monoclinic Cd2 O17 P6 in P2₁/c, No. 14, O-site C (C_O), at (0, 0, 0) on Wyckoff site 2a, growth optimized to form this defect; r2SCAN with HSE06 band edges (remark: By its imaginary polar vibration the perfect crystal would distort at 0 K, and these numbers are for the undistorted form); defect formation enthalpy with the Fermi energy at midgap: 3.89 eV
monoclinic K2 La1 Np1 Te4 in P2/m, No. 10; r2SCAN+rVV10; energy above the hull (EAH): 0.0 meV/atom; E_coh per atom: 4.21 eV/atom; theoretical density: 5.32 g/cm^3; formation energy with SOC: -1.557 eV/atom
tellurantimony (antimony telluride); DFT (LDA) (remark: without LO-TO splitting); highest-frequency Γ mode without LO–TO splitting: 166 cm-1; vs experiment: highest zone-centre phonon 165 cm⁻¹ (rhombohedral, Raman spectroscopy)
orthorhombic Ga1 Sr1 Y1 in Cmcm, No. 63; DFT-r2SCAN; formation energy per atom: -0.4 eV/atom
triclinic CmCl₅ in P-1, No. 2; r2SCAN+rVV10 shifted to the HSE06 gap; 589 nm refractive index for polarization 30° off the c-axis: 1.72; refractive index at 589 nm in a direction 29° from the a axis: 1.76; index of refraction at 589 nm along a principal axis tilted 39° from b: 1.99
Zr2Sn3S5Se5 in P3m1, As substituting for Se (site 5 of 5), 1 in 15; HSE06+D3(BJ) (remark: doubtful); calculated widest gap in the density of states around EF: 0.577 eV
NaLiCu2O4 in Cm; r2SCAN+SOC; valence-band spin splitting Δv: 6 meV; spin-splitting energy ΔE (CB): 3 meV
Ga2AlB2N5 in Cm; r2SCAN+D3(BJ); atomic volume: 9 Å^3/atom
orthorhombic Al6 Ga1 Ru5 in Immm, No. 71; DFT-r2SCAN; elastic shear modulus: 107 GPa; Young's modulus: 273 GPa; Poisson's ratio ν: 0.27; theoretical density: 7.56 g/cm^3; bulk modulus −V(∂P/∂V): 196 GPa; universal anisotropy index A^U: 0.24
NiRh5Al4 in P4/mmm; DFT-r2SCAN; elastic shear modulus: 112 GPa; Young's modulus: 287 GPa; Poisson's ratio ν: 0.28; theoretical density: 8.66 g/cm^3; bulk modulus −V(∂P/∂V): 218 GPa; universal anisotropy index A^U: 0.11
monoclinic C₁₄H₁₇FN₂O₂S in P2₁, No. 4; r2SCAN+rVV10; energy above the hull (EAH): 244 meV/atom; E_coh per atom: 4.70 eV/atom; theoretical density: 1.46 g/cm^3
orthorhombic Mo1 O6 Te1 Zn1 in P2₁2₁2, No. 18, Te-site Sb (Sb_Te), at the defect's most favorable μ limit; r2SCAN+rVV10 with HSE06 band edges; defect formation enthalpy with the Fermi energy at midgap: 1.35 eV
cubic Laves phase NbCr₂, (110) surface plane, half a plane of Cr termination above NbCr; DFT-r2SCAN; E_surf: 3.3 J m⁻²
monoclinic H8 N4 Na1 Y1 in Cc, No. 9; DFT-r2SCAN; 4d orbital population per Y atom (occupied states): 1.2; Y 4d-band center vs. VBM (occupied states): -2.29 eV; 2p orbital population per N atom (occupied states): 4.4; N 2p-band center vs. VBM (occupied states): -2.72 eV; 1s orbital population per H atom (occupied states): 0.4; H 1s-band center vs. VBM (occupied states): -5.61 eV
orthorhombic Hf1 N1 Zr2 in Cmc2₁, No. 36; DFT-r2SCAN (remark: metallic, and in good metals electrons carry most of the heat); κe (Wiedemann–Franz, 300 K): 12 W/mK; Pugh ratio (K/G): 1.78; longitudinal sound velocity: 5.30 km s⁻¹; transverse sound velocity: 3.00 km s⁻¹; vm: 3.34 km s⁻¹; Debye temperature (ΘD): 380 K; κph,min: 0.92 W/mK
orthorhombic Ba1 Ni1 Pu1 Se3 in Cmcm, No. 63; r2SCAN+rVV10; ρλ product along the least favorable axis: 585 ×10⁻¹⁶ Ω m²; degree of spin polarization of the current: 100 %
triclinic C₉H₁₀ClN₃O in P-1, No. 2; r2SCAN+rVV10; me*: 5.10 m_0
hexagonal Si1 V3 Zr2 in P6₃/mmc, No. 194; DFT-r2SCAN; saturation magnetization: 0.13 T; spin polarization of the density of states at the Fermi level: 25 %
monoclinic Ga5 La3 Nb1 O14 in C2, No. 5; DFT-r2SCAN (remark: elastically unstable); elastic modulus c44: 32.7 GPa; elastic modulus c55: 48.8 GPa; elastic modulus c66: 16.4 GPa; elastic modulus c15: -5.8 GPa; elastic modulus c25: 7.5 GPa; elastic modulus c35: 0.4 GPa
Co2FeSi in Fm-3m; DFT-PBEsol; N(E) within ~0.4 eV of EF: 1.107 states/eV per atom; spin polarization near the Fermi level: -66.33 %; largest atomic spin magnetic moment: 2.691 μ_B; vs experiment: ordered moment 2.6 μB (L2_1 full Heusler, for Fe, 300 K, XMCD at L2)
Hg2Cd2ZnTe5 in I-4m2; r2SCAN shifted to the HSE06 gap+SOC; index of refraction at 589 nm for light polarized perpendicular to the c-axis: 3.25; refractive index at 589 nm for light polarized along c: 3.41
tetragonal As4 Hg1 Mg1 Sn2 in I-4, No. 82, n-type conduction; r2SCAN+SOC (remark: The undoped crystal's own electrons and holes change the coefficient by 10 μV/K or more up to 10¹⁸ per cm³ at 600 K and up to 10¹⁸ at 900 K, and the second set's often at heavier doping and lower temperature too. Those values hang on the gap, and on giving electrons and holes the same relaxation time. r2SCAN usually makes a gap too narrow. HSE06 gives these bands a gap of 0.41 eV); peak relaxation-time-normalized power factor at 300 K: 0.46 ×10¹⁰ W/(m K² s); peak relaxation-time-normalized power factor at 600 K: 1.7 ×10¹⁰ W/(m K² s); peak relaxation-time-normalized power factor at 900 K: 4.1 ×10¹⁰ W/(m K² s)
σ-Ta₂Al in P4₂/mnm, No. 136, +0.5% [100] uniaxial strain; DFT-PBEsol; N(E) within ~0.4 eV of EF: 0.630 states/eV per atom; strain energy per atom: 0.362 meV/atom; uniaxial tensile stress (negative in compression): 1.415 GPa
CaCF in C2/m; DFT-r2SCAN; avg. Bader vol. (Ca): 12.2 Å³; avg. Bader vol. (C): 17.2 Å³; avg. Bader vol. (F): 14.9 Å³
tetragonal C1 Fe2 Ga2 La1 in P4/mmm, No. 123; DFT-r2SCAN; partial DOS of La 5d states at EF per eV and La atom: 0.70; partial DOS of La 4f states at EF per eV and La atom: 0.078; partial DOS of Fe 3d states at EF per eV and Fe atom: 0.50; partial DOS of Ga 4s states at EF per eV and Ga atom: 0.027; partial DOS of Ga 4p states at EF per eV and Ga atom: 0.21; partial DOS of C 2p states at EF per eV and C atom: 0.13
hexagonal Co2 Ga1 Sr1 in P6₃/mmc, No. 194; DFT-r2SCAN; hyperbolic spectral bandwidth Δ(ħω): 0.61 eV; average interband ε₂ between 800 and 2500 nm: 14
tetragonal N6 Ta2 Y3 in I4/mmm, No. 139; DFT-r2SCAN; interband part of Im ε(ω) at a photon energy of 3 eV: 5.8; interband part of Im ε(ω) at a photon energy of 5 eV: 10
monoclinic Ag3 In2 O12 P3 in C2/c, No. 15; DFT-r2SCAN; electron effective mass perpendicular to the bc plane: 0.40 m_0; me* along c: 0.41 m_0; effective electron mass in the b direction: 0.41 m_0
SnSe(010) [Cmcm] contacted by Mo₂N(001) [I4₁/amd]; r2SCAN+rVV10 with HSE06 band edges (remark: this method failed a lab check: a barrier's change between two metals on one substrate); n-SBH: -0.28 eV; p-SBH: 0.77 eV
γ-tellurium dioxide in P2₁2₁2₁, No. 19, O-site Cl (Cl_O), position 4a, x/a = 0.17, y/b = 0.25, z/c = 0.22; r2SCAN with HSE06 band edges; full width at half maximum of the emission band at 300 K for hole capture at charge 0: 0.60 eV
orthorhombic Ge3 Zr1 in Cmcm, No. 63; DFT-r2SCAN; ε1 at 633 nm: 2.3; absorptive part ε2 of the complex permittivity for 633 nm light: 31
triclinic C₂₈H₁₀F₁₀ in P-1, No. 2; r2SCAN+rVV10; shortest C–H bond length: 1.08 angstrom; nearest-neighbour spacing d(C–C): 1.21 angstrom; shortest C–F bond length: 1.33 angstrom